Simulation summary

Compound & Space group & Case & lab value & Functional & Remark & Result \\
\hline
Ti(TeO₃)₂ & #14 & - & - & r²SCAN & - & shear elastic modulus 26.3 GPa; modulus of elasticity in tension 65.2 GPa; Poisson ratio 0.24; crystal density 4.80 g cm⁻³; incompressibility K 35.3 GPa; Ranganathan–Ostoja-Starzewski anisotropy index 3.1 \\
Ta₂Nb₇ & #12 & - & - & r²SCAN & metallic, and in good metals electrons carry most of the heat & ratio of bulk to shear moduli (K/G) 4.92; speed of sound (longitudinal) 4.71 km/s; transverse acoustic velocity 1.88 km/s; average acoustic velocity 2.13 km/s; Debye temperature 242 K; κ_ph,min 0.69 W m⁻¹ K⁻¹ \\
Ga2O3 & - & Co migration by the interstitial mechanism, β-phase, charge +3 & - & r²SCAN & r2SCAN's barrier changed by -0.31 eV from the smaller supercell to the larger, so it may not be converged in the cell's size; At the highest saddle the closed shell isn't the lowest electronic state; If the spin changes on the way, to 4 unpaired electrons, the barrier in r2SCAN in the smaller cell could be as low as 1.05 eV; In r2SCAN, in the smaller cell, this record's own spin lies at only 0.96 eV at the highest saddle of the path with 4 unpaired electrons; If the spin changes on the way, to 2 unpaired electrons, the barrier in r2SCAN could be as low as 0.83 eV; If the spin changes on the way, to 2 unpaired electrons, the barrier in HSE06 could be as low as 0.78 eV; In r2SCAN, in the smaller cell, this record's own spin lies at only 0.80 eV at the highest saddle of the path with 2 unpaired electrons; this method missed its lab check & diffusion barrier along [0 1 0] 1.86 eV \\
Ba₃CeAl₂O₈ & #164 & - & - & r²SCAN & - & average Bader volume of Ba 24.3 Å³; average Bader volume of Ce 14.9 Å³; average Bader volume of Al 3.6 Å³; average Bader volume of O 16.4 Å³ \\
bcc W (110)/InP (110) interface & - & - & - & r2SCAN+rVV10 & - & shortest film–substrate distance 2.39 angstrom; interface dipole (ID) 0.51 eV \\
Sc6Au2CO & Fm-3m & - & - & r²SCAN & - & ⟨q_Bader⟩(Sc) 1.58 e; ⟨q_Bader⟩(Au) -2.80 e; ⟨q_Bader⟩(C) -2.32 e; ⟨q_Bader⟩(O) -1.56 e \\
Sr2Au & Cmc21 & - & - & r²SCAN & - & visible light transmittance of a 10 nm film 51 %; energy width ΔE of the hyperbolic window 0.00 eV; average interband ε₂ between 800 and 2500 nm 26 \\
Ba₂Fe₂OSe₂F₂ & #139 & - & volume = 19.08 Å³/atom (293 K, diffraction) & HSE & - & V/N 19.4 Å³ per atom \\
SrYPt₂P₂ & #164 & - & - & r²SCAN & - & zz component of the Sr electric-field-gradient tensor in its principal axis system -3.01 ×10²¹ V/m²; strontium electric field gradient (EFG) asymmetry parameter 0.00; Sr quadrupolar coupling constant C_Q (absolute value) 22.2 MHz; highest-frequency Sr NQR line 3.70 MHz; zz component of the Y electric-field-gradient tensor in its principal axis system -1.16 ×10²¹ V/m²; yttrium electric field gradient (EFG) asymmetry parameter 0.00 \\
ScCo₂Si₂ & #139 & - & - & PBEsol+SOC & - & calculated energy band gap 0.00 eV \\
Ge₅As₂Te₈ & #164 & - & - & r2SCAN+rVV10 & has imaginary modes; without LO-TO splitting & top zone-centre optical mode 188 cm-1 \\
AgBO2 & C2/c & - & - & r2SCAN+rVV10 & - & stiffness matrix element C44 3.7 GPa; stiffness matrix element C55 60.1 GPa; stiffness matrix element C66 16.0 GPa; stiffness matrix element C15 51.9 GPa; stiffness matrix element C25 10.4 GPa; stiffness matrix element C35 -57.4 GPa \\
C₂₆H₁₆CuN₄O₄ & #2 & - & - & r2SCAN+rVV10 & - & band gap pressure coefficient -26.8 meV/GPa; calculated slope of E_g versus the natural logarithm of volume 0.32 eV; calculated volume deformation potential of the minimum direct band gap 1.19 eV; incompressibility K 11.9 GPa \\
Cs₂KIrO₆ & #225 & - & - & r2SCAN shifted to the HSE06 gap & - & direct absorption coefficient at 589 nm 13 per μm; ideal solar cell efficiency for a 0.5 μm thick absorber with direct absorption only 24.0 % \\
K₄GeSe₄ & #218 & - & - & r2SCAN+rVV10 & - & bulk modulus B 22 GPa \\
Li₄Pt₂CdZn & #115 & - & - & r²SCAN & - & calculated energy band gap 0.00 eV \\